Crystal; Symmetry; Case; Functional; Remark; Result; expt.
InGa3AlP5; R3m; -; r²SCAN; -; "lowest optical phonon at the zone centre (negative if imaginary) 49.83 cm⁻¹; mean electronic relative permittivity 8.991; long-wavelength refractive index (mean over directions) 2.998"; -
YNi4Tl; No. 216; -; r²SCAN; -; volume 14.4 Å³/atom; -
aluminum arsenide; -; +3% uniaxial strain along [001]; LDA; without LO-TO splitting; highest zone-center phonon 360 cm-1; unstrained AlAs (zinc blende, F-43m): highest zone-centre phonon = 363 cm⁻¹ (Raman)
NaCl-type lanthanum monotelluride; -; -; r²SCAN; -; resistivity at 300 K 30.5 μΩ cm; resistivity = 50 μΩ cm (NaCl type)